Task: estimate the r2SCAN result for Ti₆MoAl in R3̄m.
Answer: unscreened plasma frequency 1.90 eV, root-mean-square Fermi velocity 1.54 ×10⁵ m/s, electrical resistivity times electron MFP 23.0 ×10⁻¹⁶ Ω m², lowest Drude plasma frequency 1.48 eV, largest principal plasma frequency 2.08 eV and resistivity–mean free path product along the best axis 19.7 ×10⁻¹⁶ Ω m²

Task: estimate the PET-OMat-S (machine-learned potential) result for SrAgAuSiTe3Se in P1.
Answer: enthalpy of formation -0.54 eV atom⁻¹

Q: What does PBEsol give for Cu₃Bi in R3̄m?
A: The density of states within about 0.4 eV of the Fermi energy is 0.331 states/eV per atom and the energy per atom referenced to the P63/mmc structure is -27.42 meV per atom.

Q: What does r2SCAN+rVV10 with HSE06 band edges give for the Mg_Cu defect in Rb₂CuTaSe₄ in Fddd?
A: The (+/0) defect level above the top of the valence band is 1.98 eV, the (+/0) defect level below the bottom of the conduction band is 0.93 eV, the (0/-) defect level above the top of the valence band is 2.60 eV and the (0/-) defect level below the bottom of the conduction band is 0.31 eV.

Q: What does r2SCAN shifted to the HSE06 gap give for BaSi₄O₉ in P6̄c2?
A: The static refractive index n(0) is 1.63, the electronic part of the relative permittivity (εel) is 2.67, the RI at 589 nm is 1.65, the birefringence in the long-wavelength limit is 0.012, the refractive-index anisotropy at 589 nm is 0.013 and the V-number is 82.

Task: estimate the HSE06 result for CsBeSb in P6̄m2.
Answer: calculated bandgap 1.28 eV

Task: estimate the r2SCAN result for TaNbZn₄ in F4̄3m.
Answer: B0 163 GPa

Experimentally, MgCr2O4 (Fd-3m) has an ordered moment of 2.2 μB (spinel, for Cr).
Task: estimate the vdW-DF3-opt2 result for magnesiochromite (MgCr₂O₄).
Answer: μ_spin(Cr) 2.33 Bohr magnetons

Task: estimate the r2SCAN result for NaAgZr₂F₁₁ in P1̄.
Answer: shear modulus μ 17.7 GPa, tensile modulus 44.6 GPa, Poisson ratio (ν) 0.26, ρ 3.87 g/cm^3, hydrostatic bulk modulus 25.2 GPa and elastic anisotropy index Aᵁ 9.3

Task: estimate the PBEsol result for GaAl4AsSb4 in R3m.
Answer: average volume per atom 27.9 Å3/atom

Task: estimate the PBEsol result for Ca₂GdO₃ in C2/m.
Answer: unit cell dimension a 5.837 Å, length of lattice vector b 3.367 Å and length of lattice vector c 8.366 Å

Q: What does PET-OMat-S (machine-learned potential) give for Mg₂CdZn₂O₅ in Imm2?
A: The lowest q = 0 optical phonon frequency ν_opt (minus sign if imaginary) is 64.01 cm⁻¹, the mean phonon thermal conductivity κph at a temperature of 300 K is 17.01 W/m-K and the lattice thermal conductivity (κxx + κyy + κzz)/3 at room temperature with one isotope per element is 18.00 W/m-K.